Computed values

With HISS, we obtain for Y2CuNi3Ge4 (space group P-4m2) a D(E) averaged from about 0.4 eV below to about 0.4 eV above E_F of 0.296 states/eV per atom.
Calculations on Hf2IrAl3 (space group P63/mmc) with r²SCAN yield a DOS at the Fermi level (SOC included) of 0.58 per eV per atom and a SOC-corrected cohesive energy of 5.66 eV per atom.
With r²SCAN + spin-orbit coupling, we obtain for p-type conduction in monoclinic MgZn2Se3 (space group No. 9) a Seebeck coefficient (1e+18 cm⁻³ doping, 600 K) of 635 μV/K, a Seebeck coefficient (1e+19 cm⁻³ doping, 600 K) of 438 μV/K, a Seebeck coefficient (1e+20 cm⁻³ doping, 600 K) of 248 μV/K and a Seebeck coefficient (1e+21 cm⁻³ doping, 600 K) of 102 μV/K.
Calculations on La3Ag2Au (space group P4/mmm) with r²SCAN yield an interband part of Im ε(ω) at a photon energy of 3 eV of 5.9 and an interband part of Im ε(ω) at a photon energy of 5 eV of 8.2.
With r²SCAN+rVV10, we obtain for the (0001) facet of trigonal Pb2Bi2Te2Se2S (space group No. 164) a surface energy per unit area of 0.15 J/m^2.
Calculations on the Li/In2AsP(110) interface with r²SCAN with HSE06 band edges (remark: this method failed a lab check: a barrier's change between two contacts on one III–V crystal; this method failed a lab check: a barrier's change between two nitrides or other such compounds on Si or Ge) yield an electron barrier height of -0.92 eV and a hole barrier height of 1.67 eV.
Calculations on Ta substituting for Ag in α′-Ag3In (space group Pm-3m) (1 in 24) with r²SCAN (remark: doubtful) yield an energy of substitution of 1.45 eV.
Calculations on trigonal CsYPuBr6 (space group No. 163) with r²SCAN+rVV10 yield an Y magnetic moment of 0.06 μ_B and a Pu magnetic moment of 5.47 μ_B.
Calculations on amorphous Hf0.6Si0.4O2 on 1L-WSe2 with r²SCAN with hybrid band edges (remark: a learned potential made the glass; this method failed its lab check) yield a conduction-edge offset (Hf0.6Si0.4O2 minus WSe2) of 1.664 eV and a valence-edge offset (barrier for holes from WSe2 into Hf0.6Si0.4O2) of 3.944 eV.
Calculations on the tetragonal CuGaTe2(110)/cubic GeTe(110) heterojunction with r²SCAN+rVV10 with HSE06 band edges yield an E_v(CuGaTe2) - E_v(GeTe) of -0.394 eV and an E_c(CuGaTe2) - E_c(GeTe) of 0.524 eV.
With GGA-PBEsol, we obtain for cubic Ir7Ga (space group No. 225) (remark: without LO-TO splitting) a top zone-centre optical mode of 218 cm-1.
Calculations on S vacancy in AgBiS2 (space group R-3m) with r²SCAN with HSE06 band edges (remark: further charges may be stable) yield a zero-phonon line (ZPL) for hole capture at q = +1 of 0.76 eV, a Franck-Condon shift d_FC for capture of a hole by a center of charge +1 of 0.30 eV, a mean phonon energy ħω for hole capture at q = +1 of 20 meV, a lower-bound estimate of the Huang–Rhys parameter S for hole trapping in charge state +1 of 15.3, a classical nonradiative hole-trapping barrier (defect charge +1 before capture) of 0.18 eV and a luminescence band maximum for radiative capture of a hole by the defect with charge +1 of 0.46 eV.
Calculations on trigonal ordered W0.5Mo0.5TeSe (space group No. 156) (T = 300 K) with r²SCAN+rVV10 yield a heat-carrier mean free path (median) of 120 nm, a thermal-conductivity-weighted median phonon group velocity of 2.3 km/s and a median relaxation time τ of the heat carriers of 42 ps.
Calculations on BiMnIrO6 (space group P42nm) (at 600 K) with r²SCAN+U (remark: metallic, and in good metals electrons carry most of the heat; the lattice part leaves out scattering by electrons, so may be too high) yield a κ_L,a of 2.1 W/(m·K), a LTC along the b-axis of 2.1 W/(m·K) and a lattice thermal conductivity κ_l in the c direction of 1.8 W/(m·K).
With r²SCAN+DMFT at 600 K with a fixed double counting, we obtain for orthorhombic TiNiSi (space group Pnma) (double counting: fixed, bands: r2scan, kelvin: 600) a magnetic-ion share of the DMFT DOS at the gap edge where that share is smaller (0 if gapless or if a wide band sets the gap) of 0.00 %.
With r²SCAN+U, we obtain for rhombohedral Sr3CoScO6 (space group No. 167) a mean phonon frequency ⟨ω⟩ for Sr atoms of 154 cm-1, a mean phonon frequency ⟨ω⟩ for Co atoms of 328 cm-1, a mean phonon frequency ⟨ω⟩ for Sc atoms of 310 cm-1 and a mean phonon frequency ⟨ω⟩ for O atoms of 409 cm-1.
With GGA-PBEsol, we obtain for cubic Rh7Ga (space group No. 225) a formation energy from the elements of -0.17 eV per atom.
With r²SCAN, we obtain for A-site-ordered perovskite CaPd3V4O12 a Pd magnetic moment of 0.06 μ_B, a V magnetic moment of 0.88 μ_B and an O magnetic moment of -0.06 μ_B.
Calculations on triclinic InAl2B28 (space group No. 1) with r²SCAN yield a bulk modulus of 190 GPa.
With HSE06 + spin-orbit coupling, we obtain for orthorhombic BaAg2SnSe4 (space group No. 23) a σ_aa/τ at zero doping and T = 600 K of 0.00062 ×10¹⁸ per Ω m s, a σ_aa/τ at zero doping and T = 900 K of 0.019 ×10¹⁸ per Ω m s, a σ_bb/τ at zero doping and T = 600 K of 0.00051 ×10¹⁸ per Ω m s, a σ_bb/τ at zero doping and T = 900 K of 0.016 ×10¹⁸ per Ω m s, an intrinsic c-axis conductivity normalised by the relaxation time τ at 600 K of 0.00027 ×10¹⁸ per Ω m s and an intrinsic c-axis conductivity normalised by the relaxation time τ at 900 K of 0.0087 ×10¹⁸ per Ω m s.
Calculations on hexagonal CsLuO2 (space group No. 194) with r²SCAN+D3(BJ)-ATM yield a directionally averaged hole effective mass (harmonic mean) of 1.229 m₀.
Calculations on a cubic TiIr3(110)/cubic SiGe(110) Schottky contact with r²SCAN+rVV10 with HSE06 band edges (remark: this method failed a lab check: a barrier's change between two metals on one substrate) yield an electron barrier height of 0.81 eV and a hole barrier height of 0.20 eV.
Calculations on hexagonal Pd2HfAl (space group No. 194) with r²SCAN (remark: metallic, and in good metals electrons carry most of the heat) yield a Wiedemann–Franz estimate of κ_e at room temperature of 33 W/(m·K), a B/G of 2.85, a longitudinal sound velocity of 4.86 km/s, a transverse wave speed c_T of 2.38 km/s, an average acoustic velocity of 2.67 km/s, a Debye temperature θ_D of 310 K and an amorphous limit of the lattice thermal conductivity of 0.82 W/(m·K). In the lab, Pd2HfAl (cubic Heusler, Fm-3m) shows a Debye temperature of 177 K (calorimetric, heat capacity).
With r²SCAN+rVV10, we obtain for monoclinic HgOsBr6 (space group No. 15) an avg. Bader charge (Hg) of 0.67 e, an avg. Bader charge (Os) of 1.13 e and an avg. Bader charge (Br) of -0.30 e.